Calculated properties

Within r2SCAN meta-GGA, CaPd2In5 (space group Immm) is found to have an enthalpy of formation of -0.50 eV/atom.
the Al impurity in Pd at T = 800 K was studied in r2SCAN meta-GGA, where its free energy change per solute atom on segregation from the bulk to grain boundaries equals -0.271 eV, its E_seg at the most stable site equals -0.602 eV and its misfit volume ΔV equals -1.951 Å^3.
Within r2SCAN+rVV10, Ba8Bi5S (space group I-4) is found to have a Vzz(S) of 2.07 ×10²¹ V/m², an EFG asymmetry parameter η at the S site of 0.00, an unsigned quadrupole coupling constant (QCC) of S of 3.47 MHz and a frequency of the uppermost S NQR line of 1.73 MHz.
Cs3WO3F3 (space group R3) was studied in HSE06+BSE, where its binding energy E_bind of the lowest momentum-direct exciton equals 3.062 eV, its lowest optically allowed excitonic transition energy equals 4.529 eV and its RI at 589 nm (incl. excitons) equals 1.729.
Tl2LaPuSe4 (space group P2/m) was studied in r2SCAN+rVV10, where its average QTAIM atomic volume of Tl equals 31.8 Å^3, its average QTAIM atomic volume of La equals 22.1 Å^3, its average QTAIM atomic volume of Pu equals 22.0 Å^3 and its average QTAIM atomic volume of Se equals 34.7 Å^3.
Cr2S2ICl (space group Pmm2) was studied in r2SCAN+rVV10, where its formation energy relative to the convex hull equals 16 meV per atom, its cohesive energy (E_coh) equals 3.81 eV/atom, its ρ_calc equals 4.02 g cm⁻³ and its formation energy with SOC equals -1.066 eV/atom.
N-type carriers in Bi2P4O13 (space group C2/c) was studied in HSE06 with spin–orbit coupling, where its largest ratio of power factor to scattering time at 300 K equals 10 ×10¹⁰ W/(m K² s), its largest ratio of power factor to scattering time at 600 K equals 12 ×10¹⁰ W/(m K² s) and its largest ratio of power factor to scattering time at 900 K equals 14 ×10¹⁰ W/(m K² s).
Within a hybrid's calculation of manganese's light (HSE06 ΔSCF on r2SCAN+U's structure, scaled to measurement), Sr3CaTa2O9 (space group P21/c) (ion: Mn2+) is found to have a luminescence energy of divalent manganese of 1.86 eV.
SnPtSe4 (space group C2/m) was studied in r2SCAN+rVV10, where its enthalpy of formation equals -0.47 eV/atom.
Ag2HgSiSe4 (space group I-42m) was studied in HSE06 hybrid DFT, where its volume equals 26.0 A^3/atom.
A (100) slab of tetragonal inverse spinel magnesium orthostannate (terminated by Mg (out of Mg2O2), with 2 O beneath, from the bulk band edges) was studied in HSE06 hybrid DFT, where its surface ionisation energy equals 6.92 eV.
Pb2CdI6 (space group P-31m) was studied in DFT-LDA, where its volume equals 36.5 A^3/atom.